| crystal | symmetry | system | theory | remark | result | experiment |
|---|---|---|---|---|---|---|
| trigonal Sn$_{3}$S$_{5}$Se | No. 157 | isolated sheet, layer count 1 | r²SCAN+D3(BJ) | - | cleavage energy 0.28 J/m^2 | - |
| monoclinic ScZrFe$_{2}$Si$_{2}$C | No. 8 | - | r2SCAN meta-GGA | - | per-atom electron population of the occupied Sc(3d) states 1.9; centroid of the occupied Sc 3d PDOS (E$_{F}$ = 0) -2.47 eV; per-atom electron population of the occupied Zr(4d) states 3.1; centroid of the occupied Zr 4d PDOS (E$_{F}$ = 0) -2.82 eV; per-atom electron population of the occupied Fe(3d) states 7.0; centroid of the occupied Fe 3d PDOS (E$_{F}$ = 0) -2.36 eV | - |
| monoclinic LiSnO(AsO$_{4}$) | No. 15 | - | HSE06 hybrid DFT | - | calculated E$_{g}$^dir 4.27 eV; calculated SOC-corrected band gap 4.14 eV; calculated minimum vertical band gap in the presence of SOC 4.27 eV | - |
| tetragonal TiNbSi | No. 129 | - | HSE06 hybrid DFT | - | lowest zone-centre optic mode frequency (negative when imaginary) 143.9 cm-1 | - |
| MgZr12InC6Te4 | P-6 | - | a learned potential, on a structure that the potential relaxed and DFT didn't | - | MLIP-relaxed volume (no DFT relaxation) 17.84 A^3/atom; E$_{f}$ (MLIP energy and geometry, not DFT-relaxed) -0.938 eV per atom; ML-potential decomposition energy (negative if stable, structure relaxed by the potential and not by DFT) 40 meV atom⁻¹ | - |
| BaZnO2 | Cmcm | - | r2SCAN meta-GGA | - | V/N 15.5 A^3/atom | BaZnO2 (P3121): volume 16.84 Å³/atom (diffraction) |
| triclinic C$_{14}$H$_{12}$BBrF$_{4}$O$_{2}$ | No. 2 | - | r²SCAN+rVV10 | - | magnitude of the Br quadrupole coupling constant 548 MHz; position of the highest-frequency peak in the bromine NQR spectrum 286 MHz | - |
| monoclinic K$_{2}$NpI$_{4}$Cl$_{2}$ | No. 12 | - | r²SCAN+U | - | V/N 40.6 A^3/atom | - |
| monoclinic MgGeF$_{6}$·6H$_{2}$O | No. 14 | - | r²SCAN+rVV10 shifted to the HSE06 gap | - | photon energy hν at the 1 per micron onset of direct absorption 7.41 eV; calculated onset–gap separation (E$_{onset}$ − E$_{gap}$) 0.19 eV; photon energy hν at the 10 per micron onset of direct absorption 9.49 eV; optical absorption coefficient for vertical transitions at a wavelength of 589 nm 0.00 per μm; photovoltaic efficiency limit of a 0.5 μm film from direct optical transitions 0.0 % | - |
| monoclinic MgZnO$_{2}$ | No. 12 | -3% (001) biaxial strain | DFT (PBEsol) | - | effective mass of electrons 0.28 m_0 | - |
| orthorhombic Hf$_{2}$PtZn | No. 38 | - | r2SCAN meta-GGA | - | bulk elastic modulus 154 GPa | - |
| La2NiAu3Ge4 | P-4m2 | - | r2SCAN meta-GGA | - | calculated SOC-corrected band gap 0.00 eV | - |
| cubic Sc$_{3}$GaO | No. 221 | - | LAK | - | density of states within about 0.2 eV of the Fermi energy 0.638 states/eV per atom | - |
| monoclinic TiSTe | No. 12 | - | r²SCAN+rVV10 | - | lowest zone-centre optic mode frequency (negative when imaginary) 81.66 cm-1 | - |
| cubic CaLaPdCu | No. 216 | neutral missing Ca atom (VCa), supercell size: 32 atoms, reference: pure elements | DFT (PBEsol) | doubtful | defect formation enthalpy ΔH$_{f}$ 2.01 eV | - |
| trigonal LaInTeO$_{6}$ | No. 163 | - | r2SCAN meta-GGA | - | m$_{n}$* parallel to the (001) plane 0.49 m_0; electron effective mass along c 0.59 m_0 | - |